Computed values

At the DFT (r2SCAN) level, Ho2 O2 Se1 (P-3m1) shows an rms vibrational amplitude of holmium in the c direction at 298 K of 0.063 Å, an rms displacement of Ho perpendicular to c at 298 K of 0.063 Å, an rms vibrational amplitude of oxygen in the c direction at 298 K of 0.071 Å, an rms displacement of O perpendicular to c at 298 K of 0.075 Å, an rms vibrational amplitude of selenium in the c direction at 298 K of 0.066 Å and an rms displacement of Se perpendicular to c at 298 K of 0.073 Å.
According to r²SCAN+rVV10, a P21/m PbTi3O7 (101)/P21/c La2SiO5 (100) junction has a work of separation of 0.80 J m⁻², a shortest distance across the interface of 1.90 Å and an interface dipole barrier of 1.35 eV.
According to a hybrid's calculation of manganese's light (HSE06 ΔSCF on r²SCAN+U's structure, scaled to measurement), La2ZnPtO6 (P21/c) has a Mn²⁺ emission energy of 1.51 eV.
At the DFT (r2SCAN) level, Ca1 Pd1 Sn6 (Amm2) shows a L* (CIELAB colour) of 88, an a* value of 0.00, a b* of 1 and a colour coordinate C* (CIELAB) of 1.
At the HSE06 with spin–orbit coupling level, p-type carriers in F4 H1 K1 O1 Te1 (P21) (remark: The holes are so heavy that they may hop rather than move in bands, which the calculation assumes) shows a Seebeck coefficient at 900 K and a carrier concentration of 1e+18 cm⁻³ of 848 μV K⁻¹, a Seebeck coefficient at 900 K and a carrier concentration of 1e+19 cm⁻³ of 649 μV K⁻¹, a Seebeck coefficient at 900 K and a carrier concentration of 1e+20 cm⁻³ of 450 μV K⁻¹ and a Seebeck coefficient at 900 K and a carrier concentration of 1e+21 cm⁻³ of 248 μV K⁻¹.
At the r²SCAN with spin–orbit coupling level, Ca1 Ge1 Mg1 (Pnma) (remark: The undoped crystal's own electrons and holes change the coefficient by 10 μV/K or more up to 10¹⁸ per cm³ at 300 K, up to 10¹⁹ at 600 K and up to 10²⁰ at 900 K, and the second set's often at heavier doping and lower temperature too. Those values, of which some even have their sign reversed, hang on the gap, and on giving electrons and holes the same relaxation time. r2SCAN usually makes a gap too narrow. HSE06 gives these bands a gap of 0.27 eV) shows an undoped conductivity σ along lattice vector c divided by scattering time τ at 600 K of 0.96 ×10¹⁸ per Ω m s and an undoped conductivity σ along lattice vector c divided by scattering time τ at 900 K of 3.2 ×10¹⁸ per Ω m s.
According to DFT (r2SCAN), Fe3 Ni1 Zr2 (P-43m) has a D_calc of 7.72 g cm⁻³, an energy relative to competing phases of 50 meV per atom, an atomisation energy per atom of 5.22 eV per atom and a density of states at the Fermi level of 0.86 per eV per atom.
According to DFT (r2SCAN), Hg1 Pb1 Sr1 (P63mc) has a modulus of rigidity (G) of 22.7 GPa, a modulus of elasticity in tension of 56.8 GPa, a Poisson's ratio of 0.25, a D_calc of 8.99 g cm⁻³, a bulk modulus B of 36.3 GPa and a universal elastic anisotropy index of 0.46.
According to hybrid DFT (HSE06), the vacancy–gallium complex (VIn–GaZn) in Ga1 In1 O4 Zn1 (P2/m) (modeled as an ordered alloy) (remark: Ga_Zn–v_In can rearrange into a lower defect) has a μ_spin(q = -1) of 1 μB and a μ_spin(q = -2) of 0 μB.
At the DFT (r2SCAN) level, B2 Hf2 Mo1 (Immm) shows a number of electrons in occupied 5d states per Hf atom of 2.9, an occupied Hf 5d band centre relative to EF of -2.47 eV, a number of electrons in occupied 4d states per Mo atom of 5.3, an occupied Mo 4d band centre relative to EF of -2.26 eV, a number of electrons in occupied 2p states per B atom of 2.5 and an occupied B 2p band centre relative to EF of -3.32 eV.
At the DFT (r2SCAN) level, LaCuGe (P63/mmc) shows a Vzz at the La nucleus of -2.54 ×10²¹ V/m², a La quadrupolar asymmetry parameter ηQ of 0.00, an absolute value of the nuclear quadrupole coupling constant of lanthanum of 12.6 MHz, a La NQR frequency ν_NQR (highest line) of 2.71 MHz, a Vzz at the Cu nucleus of 9.01 ×10²¹ V/m² and a Cu quadrupolar asymmetry parameter ηQ of 0.00.
According to r²SCAN+rVV10, Pa2 S6 Sn1 (C2/c) has a valence-band separation Ev1 − Ev2 of 0.12 eV.
According to rSCAN, Al2 N2 Nb1 Ti3 (P3m1) has a calculated band gap of 0.00 eV.
According to DFT (r2SCAN), Mg1 O6 Pd1 Y2 (P21/c) has a wavenumber of the most intense infrared band of 472 cm-1, an IR intensity of the most intense mode of 943 km/mol, a total IR intensity of 7389 km/mol and a wavenumber of the highest-lying longitudinal polar phonon of 688 cm-1.
According to DFT (PBEsol), In1 N4 Sc2 Y1 (R-3m) has an electron effective mass of 0.39 m_e.
According to r²SCAN+SOC, C1 Ta1 Zr3 (Pm-3m) has a cell volume per atom of 18.9 Å³ per atom.
At the hybrid DFT (HSE06) level, Re3As7 (Im-3m) shows a calculated Eg^SOC of 0.00 eV.
According to DFT (LDA), C1 Hf2 (P42/mnm) has a cell volume per atom of 15.7 Å³ per atom.
At the DFT (r2SCAN) level, a random alloy of MgAl0.5Rh1.5O4 (Fd-3m) shows an energy of mixing of -3.2 meV per atom, an interaction parameter Ω of -0.060 eV per shared site, a D_calc of 5.67 g cm⁻³ and a volume in excess of the Vegard's law prediction of 0.0 %.
At the r²SCAN+rVV10 level, a-Sn–Hf–O (23.7 at.% Sn, 9.7 at.% Hf and 66.7 at.% O) (remark: a learned potential made the glass; this method failed its lab check; its conductivities tend to be low) shows an Allen-Feldman thermal conductivity at 600 K of 0.944 W m⁻¹ K⁻¹.
At the DFT (r2SCAN) level, Fe3 Pt1 (Fm-3m) shows a λ at the reflectance dip of 550 nm and a reflectivity at the dip of 57 %.
According to optB88-vdW, ordered In0.4Ga0.6Sb (I-4m2) (remark: doubtful: it includes the strain energy of another functional's geometry) has a ΔHf of -0.10 eV per atom.
At the EAM (force field) level, Ni6 Pd2 Pt1 (C2/m) (remark: without LO-TO splitting) shows a maximum zone-center phonon frequency (no LO-TO splitting) of 263 cm-1.
At the r²SCAN+U level, Co3 H2 Na1 O12 P3 (C2/c) shows a total magnetic moment per atom of 0.00 Bohr magnetons per atom.
At the DFT (r2SCAN) level, B4 Ir4 Pu1 (P42/n) shows a largest sphere-integrated spin magnetisation of 4.80 μB.
At the r²SCAN with spin–orbit coupling level, Cd1 Ge1 N2 (Pna21) shows a Seebeck coefficient S (undoped, DOS scattering, 900 K) of -718 μV K⁻¹.
According to DFT (r2SCAN), Al4 Ca2 Cu1 Pt3 (P-4m2) has a cell volume per atom of 18.5 Å³ per atom.
According to DFT (r2SCAN), Mo3 Ti2 V2 (C2/m) has a number of electrons in occupied 3d states per Ti atom of 2.9, an occupied Ti 3d band centre relative to EF of -1.48 eV, a number of electrons in occupied 3d states per V atom of 3.9, an occupied V 3d band centre relative to EF of -1.46 eV, a number of electrons in occupied 4d states per Mo atom of 5.3 and an occupied Mo 4d band centre relative to EF of -2.27 eV.
At the DFT (r2SCAN) level, Cu1 Ge3 La2 (Pmm2) shows a Vzz at the Cu nucleus of 2.50 ×10²¹ V/m², a Cu quadrupolar asymmetry parameter ηQ of 0.71, an absolute value of the nuclear quadrupole coupling constant of copper of 13.3 MHz and a Cu NQR frequency ν_NQR (highest line) of 7.17 MHz.
According to a dielectric-dependent hybrid with spin–orbit coupling, the β-Ga1.25Al0.75O3–β-Ga1.5Al0.5O3 heterointerface grown on β-Ga1.25Al0.75O3(−201) has a CBO (β-Ga1.5Al0.5O3 − β-Ga1.25Al0.75O3) of -0.247 eV, a calculated energy gap of β-Ga1.25Al0.75O3 of 5.95 eV and a calculated energy gap of β-Ga1.5Al0.5O3 of 5.61 eV.
According to r²SCAN+U, Li2 Mg1 Mn3 O8 (P4332) has a modulus of rigidity (G) of 78.5 GPa, a modulus of elasticity in tension of 197 GPa, a Poisson's ratio of 0.25, a D_calc of 4.02 g cm⁻³, a bulk modulus B of 132 GPa and a universal elastic anisotropy index of 0.31.
According to r²SCAN with spin–orbit coupling, electrons in SrP3 (C2/m) (remark: The undoped crystal's own electrons and holes change the coefficient by 10 μV/K or more up to 10¹⁹ per cm³ at 300 K, up to 10¹⁹ at 600 K and up to 10²⁰ at 900 K, and the second set's often at heavier doping and lower temperature too. Those values, of which some even have their sign reversed, hang on the gap, and on giving electrons and holes the same relaxation time. r2SCAN can close a real gap. HSE06 gives these bands a gap of 0.31 eV) has a maximum power factor divided by relaxation time at 600 K with a Seebeck coefficient magnitude of at least 100 μV/K of 17 ×10¹⁰ W/(m K² s).